First-principles data

crystal  symmetry  system  experiment  theory  remark  result
platinum palladium silicide (PtPdSi$_{2}$)  Pmn2$_{1}$  +0.8% biaxial strain parallel to (100)  -  SCAN  -  density of states within about 0.2 eV of the Fermi level 0.228 states/eV per atom
Ta3WC2  P3m1  -  -  GGA-PBE  -  density of states within about 0.2 eV of the Fermi level 0.298 states/eV per atom
H-phase Ti$_{2}$AlC  -  -1.5% biaxial strain parallel to (0001)  -  WC  -  density of states within about 0.2 eV of the Fermi level 0.357 states/eV per atom
titanium vanadium carbide (TiVC$_{2}$)  P4/mmm  -  -  DFT-LDA  -  density of states within about 0.2 eV of the Fermi level 0.397 states/eV per atom; mean Fermi velocity 4.529 10⁵ m/s
cobalt nickel silicide (CoNiSi$_{4}$)  P4/mmm  +1.5% biaxial strain parallel to (001)  -  GGA-PBEsol  -  density of states within about 0.2 eV of the Fermi level 0.177 states/eV per atom; mean in-plane stress, positive in tension 3.275 GPa
Ta  Im-3m  at 1.5 GPa  Ta (Im-3m) at ambient pressure: plasma energy = 6.2 eV  r²SCAN  -  density of states within about 0.2 eV of the Fermi level 1.242 states/eV per atom; mean Fermi velocity 6.247 10⁵ m/s; Drude plasma energy (mean over directions) 8.945 eV; resistivity times mean free path, ρλ (mean over directions) 4.288 10⁻¹⁶ Ω m²
niobium(IV) oxide (NbO$_{2}$)  I4$_{1}$/amd  +3% strain applied along the [001] axis  -  GGA-PBEsol  -  density of states within about 0.2 eV of the Fermi level 0.257 states/eV per atom; energy relative to the unstrained cell 8.046 meV/atom; uniaxial stress, positive in tension 7.585 GPa
TaHfC2  P-3m1  -  -  GGA-PBE  -  density of states within about 0.2 eV of the Fermi level 0.282 states/eV per atom; mean Fermi velocity 6.221 10⁵ m/s
AlB2-type vanadium diboride  P6/mmm  P = 5 GPa  VB2 (P6/mmm) at ambient pressure: Young's modulus = 510 GPa  GGA-PBEsol  -  density of states within about 0.2 eV of the Fermi level 0.381 states/eV per atom; mean Fermi velocity 5.175 10⁵ m/s; shear modulus (Hill average) 267.8 GPa; Young's modulus (Hill average) 627.7 GPa; elastic constant C11 744.0 GPa; elastic constant C12 135.8 GPa
beta′-MgAg  -  -  -  GGA-PBE  -  density of states within about 0.2 eV of the Fermi level 0.283 states/eV per atom; mean Fermi velocity 13.18 10⁵ m/s; Drude plasma energy (mean over directions) 8.532 eV; resistivity times mean free path, ρλ (mean over directions) 9.042 10⁻¹⁶ Ω m²
titanium tantalum carbide (TiTaC$_{2}$)  P4/mmm  -  -  GGA-PBE  -  density of states within about 0.2 eV of the Fermi level 0.299 states/eV per atom; mean Fermi velocity 6.783 10⁵ m/s
B2 ZrRu  Pm-3m  -1.5% biaxial strain in the (001) plane  -  WC  -  density of states within about 0.2 eV of the Fermi level 0.310 states/eV per atom; energy relative to the unstrained cell 9.069 meV/atom; mean in-plane stress, positive in tension -5.836 GPa
rutile-type ruthenium oxide  -  +1% biaxial strain parallel to (001)  -  DFT-LDA  -  density of states within about 0.2 eV of the Fermi level 0.601 states/eV per atom; energy relative to the unstrained cell 2.495 meV/atom; mean in-plane stress, positive in tension 4.288 GPa
LiIrIn$_{2}$ intermetallic  Fm-3m  -  -  DFT-LDA  -  density of states within about 0.2 eV of the Fermi level 0.351 states/eV per atom; mean Fermi velocity 9.184 10⁵ m/s
molybdenum (Mo)  Im-3m  -  plasma energy = 5.78 eV (from infrared Drude fit, optical); Mo (Im-3m): product of resistivity and mean free path = 7.7 10⁻¹⁶ Ω m² (film, 295 K, by Fuchs' model, Fuchs-Sondheimer fit of resistivity against thickness)  RPBE  -  density of states within about 0.2 eV of the Fermi level 0.630 states/eV per atom; mean Fermi velocity 7.746 10⁵ m/s; Drude plasma energy (mean over directions) 8.405 eV; resistivity times mean free path, ρλ (mean over directions) 6.202 10⁻¹⁶ Ω m²
magnesium tin sulfide (Mg$_{3}$Sn$_{2}$S$_{2}$)  R-3m  -  -  GGA-PBE  -  density of states within about 0.2 eV of the Fermi level 0.409 states/eV per atom
ruthenium niobium nitride (RuNbN)  P4/nmm  -  -  GGA-PBE  -  density of states within about 0.2 eV of the Fermi level 0.773 states/eV per atom
CdCNi$_{3}$  Pm-3m  using the MgCNi$_{3}$ cell parameters  -  GGA-PBEsol  -  density of states within about 0.2 eV of the Fermi level 0.799 states/eV per atom; largest spin moment on one atom 0.000 μB; Drude plasma energy (mean over directions) 3.509 eV; resistivity times mean free path, ρλ (mean over directions) 11.48 10⁻¹⁶ Ω m²
211 MAX phase Nb$_{2}$AlC  -  (10-10)-plane biaxial strain: -4.5%, cell clamped out of plane  -  DFT-LDA  -  density of states within about 0.2 eV of the Fermi level 0.362 states/eV per atom
Ta2Si  I4/mcm  +3% biaxial strain in the (110) plane, other dimensions held  -  GGA-PBE  -  density of states within about 0.2 eV of the Fermi level 0.595 states/eV per atom; energy relative to the unstrained cell 42.00 meV/atom; mean in-plane stress, positive in tension 12.92 GPa
AgCd  Pm-3m  -  -  GGA-PBE  -  density of states within about 0.2 eV of the Fermi level 0.257 states/eV per atom; mean Fermi velocity 15.49 10⁵ m/s; shear modulus (Hill average) 16.06 GPa; Young's modulus (Hill average) 44.98 GPa; elastic constant C11 77.56 GPa; elastic constant C12 74.29 GPa
Ta$_{2}$Mo$_{3}$ intermetallic  R-3m  -  -  BLYP  -  density of states within about 0.2 eV of the Fermi level 0.528 states/eV per atom
α-germanium  -  -  -  DFT-LDA  doubtful  density of states within about 0.2 eV of the Fermi level 0.015 states/eV per atom
lithium silver germanide (LiAgGe)  P6$_{3}$/mmc  -  -  r²SCAN  -  density of states within about 0.2 eV of the Fermi level 0.296 states/eV per atom; shear modulus (Hill average) 20.97 GPa; Young's modulus (Hill average) 56.76 GPa; Drude plasma energy (mean over directions) 6.508 eV; Drude plasma energy (in the basal plane) 5.865 eV; Drude plasma energy (along c) 7.633 eV